Simulation summary

AlScSb2S6 (space group R3m) was studied in r²SCAN+D3(BJ), where its lowest ω_opt(Γ) (< 0 if imaginary) equals 20.95 cm^-1.
Within GGA-PBEsol, Co4Pd (space group I4/mmm) (+1.5% biaxial strain in the (100) plane) is found to have a unit-cell parameter c of 17.52 Å, a density ρ of 9.799 g/cc, a mean NN distance of 2.452 Å, a d_min(Co–first shell) of 2.429 Å, a longest Co bond length in the first coordination shell of 2.653 Å and an ε_⊥ (normal to the (100) plane) of -1.075 %.
MgFeGaO4 (space group Imma) was studied in r²SCAN+U, where its first-order pressure coefficient of the electronic gap equals -7.1 meV/GPa, its computed band gap volume deformation potential equals 1.28 eV, its computed change in the smallest direct energy gap per unit volumetric strain equals 1.28 eV, its volume dependence of the magnetic moment, ∂ln m/∂ln V equals 0.02 and its incompressibility K equals 179 GPa.
cubic Pt(111) on a tetragonal MnPt(101) substrate was studied in r²SCAN+rVV10, where its ideal work of separation equals 4.31 J/m^2, its d_min (film–substrate) equals 2.70 Å and its ΔΦ (film relative to the substrate) equals 0.873 eV.
amorphous Ge11Se66Te23 was studied in r²SCAN+rVV10 (remark: a learned potential made the glass), where its mean Z*_Ge equals 2.46 e, its mean Z*_Se equals -0.69 e and its mean Z*_Te equals 0.85 e.
Nitrogen at the oxygen position in ZrMo2O8 (zirconium(IV) molybdate) (space group C2/m) (Wyckoff position 4i (0.39, 0, 0.63)) was studied in HSE (remark: further charges may be stable), where its (3+/1-) transition level above the valence band equals 2.32 eV and its (3+/1-) transition level below the conduction band equals 2.11 eV.
Ta3O7F (space group Cmmm) was studied in r²SCAN, where its elastic constant C11 equals 449 GPa, its elastic constant C12 equals 197 GPa, its elastic constant C13 equals 64.3 GPa, its elastic constant C22 equals 478 GPa, its elastic constant C23 equals 50.2 GPa and its elastic constant C33 equals 764 GPa.
Within rMS-RPBEl, the neutral aluminum vacancy (12-fold site) in Al5CoSc (space group P4/mmm) (28-atom cell, chemical potentials of the pure elements) is found to have an E_form of 1.89 eV.
Within r²SCAN with HSE06's shift, amorphous Ga27Si19Sb8Te46 (remark: a learned potential made the glass; this method failed a lab check: Tauc gap, between like materials) is found to have a computed Tauc-plot optical bandgap of 0.996 eV.
Within N12, CdO (space group R3m) (remark: without LO-TO splitting) is found to have a top zone-centre optical mode of 458 cm^-1. In the lab, CdO (rocksalt, Fm-3m) shows a highest zone-centre phonon of 262 cm⁻¹ (infrared measurements).
Pr2O2IBr (space group P4mm) was studied in r²SCAN+rVV10, where its ΔE_f equals -3.06 eV/atom.
CrMn2C (space group P21/m) was studied in r²SCAN, where its magnitude of C_Q(Mn) equals 14.9 MHz, its highest Mn NQR frequency equals 4.11 MHz, its V_zz(C) equals -1.28 ×10²¹ V/m² and its quadrupole asymmetry parameter for carbon equals 0.27.
Within r²SCAN, CsSbO5H4 (space group P-1) is found to have a square root of the a-axis mean-square displacement of O at 298 K of 0.159 Å, an rms vibrational amplitude of O in the b direction at 298 K of 0.156 Å, an rms displacement of O along c at 298 K of 0.135 Å, a square root of the a-axis mean-square displacement of H at 298 K of 0.185 Å, an rms vibrational amplitude of H in the b direction at 298 K of 0.185 Å and an rms displacement of H along c at 298 K of 0.170 Å.
The (100) facet of MoHfN (space group P4/nmm) (9.5 Å thin film) was studied in r²SCAN, where its density of states within about 0.2 eV of the Fermi energy equals 0.555 states/eV per atom.
Within DFT-LDA, α-titanium is found to have an average volume per atom of 16.2 A^3/atom. As measured, Ti (P63/mmc) has a volume of 17.66 Å³/atom (diffraction).
BaHfS3 (space group Pnma) was studied in r²SCAN, where its effective longitudinal optical phonon frequency equals 32 meV.
PtTi3N (space group R-3c) was studied in r²SCAN, where its density ρ equals 8.60 g/cc.
Within GGA-PBEsol, Al3In3Se2S4 (space group P1) (remark: doubtful: the gap is so narrow that the bands may be inverted) is found to have a harmonic average of the effective mass of holes over crystal directions of 0.376 m_0.
SnLa4GeN (space group Cmcm) was studied in r²SCAN, where its density of states at the Fermi level equals 0.50 per eV per atom.
Au4Nb5Si4 (space group I4/m) was studied in r²SCAN, where its average atomic basin volume of niobium from Bader analysis equals 15.1 Å3, its average atomic basin volume of gold from Bader analysis equals 19.7 Å3 and its average atomic basin volume of silicon from Bader analysis equals 14.5 Å3.
SnNd2S5 (space group Pbam) was studied in r²SCAN, where its shear modulus G equals 38.4 GPa, its Young's modulus E equals 98.5 GPa, its Poisson ratio equals 0.28, its density ρ equals 5.32 g/cc, its incompressibility K equals 73.3 GPa and its universal elastic anisotropy index equals 0.69. When it is measured, the density is 5.504 g/cm³ (orthorhombic, calculated from X-ray cell).
Within rev-vdW-DF2, NbWSe4 (space group P-6m2) is found to have a ΔE_f of -0.70 eV/atom.
The (100) facet of Cu2MoTi5 (space group I4/mmm) (11.1 Å thin film) was studied in BEEF-vdW, where its computed band-gap energy equals 0.00 eV.
Within r²SCAN+rVV10 with HSE06 band edges, oxygen at the bismuth position in BiAgCa (space group P63mc) (at the chemical potential limit most favorable to the defect) (remark: further charges may be stable) is found to have a defect formation energy of the 0 charge state for E_F at the valence band edge of 2.84 eV, a defect formation energy of the -1 charge state for E_F at the valence band edge of 2.84 eV and a defect formation energy of the -3 charge state for E_F at the valence band edge of 2.95 eV.